| crystal | space group | functional | remark | formation energy from the elements [eV atom⁻¹] | experiment |
|---|---|---|---|---|---|
| Zr₂NiP₂ | P6₃/mmc | DFT-r2SCAN | - | -1.42 | - |
| V3Te | Pm-3n | DFT-PBEsol | - | -0.21 | - |
| Ca₄MnTe₅ | R-3m | DFT-r2SCAN | - | -1.62 | - |
| K₂PtF₆ | P-3m1 | DFT-r2SCAN | - | -2.38 | formation enthalpy -2055 kJ/mol (at 298 K, by solution calorimetry) |
| PbBiTe₄ | P-3m1 | r2SCAN+rVV10 | - | -0.25 | - |
| Ca₅Pt₂Cd | I4/mcm | DFT-r2SCAN | - | -0.72 | - |
| Na₃InCl₆ | P-31c | r2SCAN+rVV10 | - | -1.88 | - |
| LuBi₂O₄Cl | P4/mmm | r2SCAN+rVV10 | - | -2.28 | - |
| TaMo5Pt2 | P-4m2 | DFT-PBE | doubtful: it includes the strain energy of another functional's geometry | -0.18 | - |
| Cu3Au-type ZnPt₃ | - | DFT-PBEsol | - | -0.32 | - |
| SnICl₂ | P-1 | r2SCAN+rVV10 | - | -0.86 | - |
| CsPbO(CO₃) | P1 | r2SCAN+rVV10 | - | -1.55 | - |
| HfZrZnN | Cmcm | DFT-r2SCAN | - | -1.10 | - |
| AlB₃N₃P | Cm | DFT-PBEsol | - | -0.71 | - |
| Si₉H | R-3m | DFT-PBE | - | 0.01 | - |
| LaRhPtGeSi | P4/nmm | DFT-r2SCAN | - | -1.01 | - |
| VFeP | F-43m | DFT-PBEsol | - | -0.80 | - |
| Mg₃Zr₂N₃ | I4/mmm | DFT (LDA) | - | -1.28 | - |
| GaOCl | Pca2₁ | r2SCAN+rVV10 | - | -1.80 | - |
| TbCo₂Si₂ | I4/mmm | DFT-r2SCAN | - | -0.77 | - |
| NaCl-type NaBr | - | DFT-r2SCAN | - | -1.81 | formation enthalpy -361 kJ/mol (cubic, 298 K) |
| PtCuAl4 | I422 | RPBE | doubtful: it includes the strain energy of another functional's geometry | -0.43 | - |
| LiOsB | Fdd2 | DFT-r2SCAN | - | -0.20 | - |
| RbI₂Br | Pnma | r2SCAN+rVV10 | - | -1.01 | - |
| VTcB₂ | Pmc2₁ | DFT-r2SCAN | - | -0.66 | - |
| VW₂MoC₄ | Pmm2 | DFT-PBEsol | - | -0.22 | - |
| W3B2 | Cmmm | DFT-r2SCAN | - | -0.28 | - |
| NaSbTeO6 | Pnn2 | DFT-r2SCAN | - | -1.39 | - |
| CeNiSi₂ | Cmcm | DFT-r2SCAN | - | -0.84 | - |
| Ag₂InAu | P4/mmm | SevenNet-0 (machine-learned potential) | - | -0.11 | - |
| ScAl₂N₃ | I-4m2 | DFT (LDA) | - | -1.76 | - |
| SrGe₂ | P6/mmm | MACE-MPA-0 (machine-learned potential) | - | -0.44 | - |